{"compound": "Cd4SSe3", "space_group": "R3m", "system": "+1% biaxial strain parallel to (0001)", "method": "HSE06", "calculated smallest direct gap [eV]": 1.526, "energy relative to the unstrained cell [meV/atom]": 1.576, "mean in-plane stress, positive in tension [GPa]": 0.893}
{"compound": "C4H4GaI3N2", "space_group": "P-1", "system": "at 6 GPa", "method": "HSE06+D3(BJ)", "calculated smallest direct gap [eV]": 3.016}
{"compound": "Ga5P3As2", "space_group": "Imm2", "experiment": "GaP0.6As0.4 (alloy, F-43m): smallest direct gap = 2.16 eV (polycrystal, 1e+17 carriers per cm³, 300 K, electroreflectance)", "method": "PBEsol", "calculated smallest direct gap [eV]": 1.131}
{"compound": "Na2Cr2O7", "space_group": "C2/m", "method": "HSE06", "calculated smallest direct gap [eV]": 3.835}
{"compound": "cubic caesium cadmium chloride", "experiment": "CsCdCl3 (P63/mmc): optical gap = 4.75 eV (optical absorption)", "method": "BLYP", "calculated smallest direct gap [eV]": 1.728}
{"compound": "CdZn7Se2Te6", "space_group": "Pmm2", "system": "-0.8% biaxial strain parallel to (010)", "method": "HSE06", "calculated smallest direct gap [eV]": 1.910}
{"compound": "InAl3P2As2", "space_group": "R3m", "system": "at 2 GPa", "method": "PBEsol", "calculated smallest direct gap [eV]": 1.735}
{"compound": "Ga4SiC4", "space_group": "P63mc", "system": "at the lattice parameters of Al4SiC4", "method": "LAK", "calculated smallest direct gap [eV]": 2.671}
{"compound": "Al4Te3SeAt4", "space_group": "P1", "system": "at 0.5 GPa", "method": "r2SCAN+D3(BJ)", "calculated smallest direct gap [eV]": 1.510}
{"compound": "KScTi2O6", "space_group": "Imm2", "system": "at the lattice parameters of KScHf2O6", "method": "AM05", "calculated smallest direct gap [eV]": 2.160}
{"compound": "NaCaCO3F", "space_group": "P-6m2", "method": "evGW0@r2SCAN", "calculated smallest direct gap [eV]": 7.150}
{"compound": "LuAuO2", "space_group": "P63/mmc", "method": "PBE0+SOC", "calculated smallest direct gap [eV]": 3.942}